DFT results

Compound, Symmetry, System, Theory, Result, lab value
Ru5Rh, Cm, -, DFT (r2SCAN), elastic stiffness constant C11 612 GPa; elastic stiffness constant C12 188 GPa; elastic stiffness constant C13 219 GPa; elastic stiffness constant C22 590 GPa; elastic stiffness constant C23 196 GPa; elastic stiffness constant C33 566 GPa, -
K3AlP2, P-1, "K(i), growth conditions most conducive to defect formation", r2SCAN+rVV10 with HSE06 band edges, formation energy (EF = Eg/2) 0.43 eV, -
CaAu2Ga, P63/mmc, -, DFT (r2SCAN), real part ε1 of the complex permittivity for 633 nm light -12; imaginary dielectric function ε2(633 nm) 7.1, -
YRhAg2, I4/mmm, -, DFT (r2SCAN), 4d orbital population per Y atom (occupied states) 2.2; DOS-weighted average of E − EF over occupied Y 4d states -2.43 eV; 4d orbital population per Rh atom (occupied states) 8.6; DOS-weighted average of E − EF over occupied Rh 4d states -1.74 eV; 4d orbital population per Ag atom (occupied states) 9.8; DOS-weighted average of E − EF over occupied Ag 4d states -4.87 eV, -
film of orthorhombic Cu2MgSiS4(010) on trigonal Li2CeN2(0001), -, -, r2SCAN+rVV10, W_sep 0.935 J/m2; minimum atom–atom distance between film and substrate 1.95 Å; interfacial dipole 2.46 eV, -
lutetium sulfide, R-3c, temperature: 300, DFT (r2SCAN), "phonon thermal conductivity κph in the direction where it is highest, from the Boltzmann equation with r2SCAN at 300 K 7.66 W m⁻¹ K⁻¹; isotopically pure average lattice thermal conductivity at 300 K (r2SCAN, BTE) 6.58 W m⁻¹ K⁻¹; Γ_4ph/Γ_total of heat-carrying phonons at 300 K (r2SCAN, BTE) 5.9 %; thermal-conductivity-weighted median phonon mean free path at 300 K from r2SCAN BTE calculations 117.4 nm; lattice thermal conductivity κa at 300 K from r2SCAN BTE calculations 6.02 W m⁻¹ K⁻¹; lattice contribution to the thermal conductivity along b at 300 K (Boltzmann transport, r2SCAN meta-GGA) 6.02 W m⁻¹ K⁻¹", -
TiCo4Ga5, P4/mmm, -, DFT (r2SCAN), Fermi-level density of states 0.45 per eV per atom, -
Cs2TiI2Cl4, I4/mmm, -, r2SCAN+rVV10, average Bader charge of Cs 0.86 e; average Bader charge of Ti 2.00 e; average Bader charge of I -0.53 e; average Bader charge of Cl -0.67 e, -
Ag3AsO4, R3c, +0.5% uniaxial strain along [11-20], hybrid DFT (HSE06), volume per atom 14.8 Å^3/atom, unstrained Ag3AsO4 (P-43n): volume = 14.31 Å³/atom (diffraction)
La8Ir4In, C2/m, -, DFT (r2SCAN), elastic stiffness constant C44 20.0 GPa; elastic stiffness constant C55 13.4 GPa; elastic stiffness constant C66 17.6 GPa; elastic stiffness constant C15 3.6 GPa; elastic stiffness constant C25 -0.5 GPa; elastic stiffness constant C35 -8.1 GPa, -
film of cubic Li2Te(111) on monoclinic Ga2Se3(010), -, -, r2SCAN+rVV10, W_sep 0.456 J/m2; minimum atom–atom distance between film and substrate 2.50 Å; interfacial dipole -1.30 eV, -
BaSb3, P2_1/c, pressure: 8 GPa, r2SCAN+rVV10, computed Eg 0.00 eV, -